First-principles data

crystal	space group	method	bulk modulus B0 [GPa]	experimental value
tetragonal Ni9Ge2S2	I-4m2	DFT (r2SCAN)	177	-
hexagonal potassium lead vanadium oxide KPb4V3O12	P6_3	r2SCAN+U	42	-
cubic vanadium manganese silicide V6MnSi	Pm-3	DFT (r2SCAN)	172	-
cubic ScRhZnGa intermetallic	F-43m	DFT (r2SCAN)	139	-
V6InGa	Pm-3	DFT (r2SCAN)	121	-
cubic Ca3InSbTe3	Pm-3m	r2SCAN+rVV10	43	-
CoPdSi4	R-3m	DFT (r2SCAN)	165	-
orthorhombic cerium iridium germanide CeIrGe	Pnma	DFT (r2SCAN)	125	-
CrSbS3	P21/m	r2SCAN+rVV10	39	-
tetragonal Ba2RhAuGa intermetallic	P4/nmm	DFT (r2SCAN)	30	-
trigonal TlSbO3	P-31c	r2SCAN+rVV10	43	-
tetragonal calcium indium telluride CaInTe2	P4/mmm	r2SCAN+rVV10	44	-
monoclinic strontium cobalt tantalum oxide Sr3Co2TaO9	C2	r2SCAN+U	144	-
hexagonal ScTi36Si17N18	P-6m2	DFT (r2SCAN)	189	-
orthorhombic zirconium hafnium carbide ZrHf2C2	Immm	PET-MAD-S 1.6 (machine-learned potential)	143	-
hexagonal ScHfAu2Ga2 intermetallic	P-6m2	DFT (r2SCAN)	126	-
tetragonal calcium iron iridium germanide CaFeIrGe2	I-4m2	DFT (LDA)	128	-
hexagonal magnesium indium germanide MgInGe	P-62m	DFT (r2SCAN)	55	-
tetragonal TiPt3Zn2 intermetallic	P4/mmm	DFT (r2SCAN)	199	-
YTeH	P63/mmc	DFT (PBEsol)	75	-
CaLaPt2Zn4	Amm2	DFT (r2SCAN)	66	-
monoclinic palladium indium phosphide Pd8InP2	C2/m	DFT (r2SCAN)	163	-
monoclinic Fe2Ru2Pt4Ni5 intermetallic	Cm	PET-OMat-S (machine-learned potential)	169	-
wolframite InTaO4	P2/c	AM05	178	bulk modulus 179 GPa (powder, X-ray diffraction under pressure)
francisite-type YCu3O2(SeO3)2Cl	-	DFT (r2SCAN)	94	-
Nd2Zn17	R-3m	DFT (r2SCAN)	92	-
trigonal strontium bismuth oxide SrBi2O6	P-31m	r2SCAN+rVV10	87	-
monoclinic Ag2CdGeSe3Te	Cm	DFT (PBEsol)	51	-
tetragonal tantalum arsenide Ta3As2	I4/mmm	r2SCAN+rVV10	117	-
monoclinic scandium tantalum sulfide ScTaS4	C2/m	r2SCAN+rVV10	38	-
orthorhombic LaBS3	Pna2_1	DFT (r2SCAN)	55	-
cubic lithium rhodium germanide LiRh2Ge	Fm-3m	DFT (r2SCAN)	188	-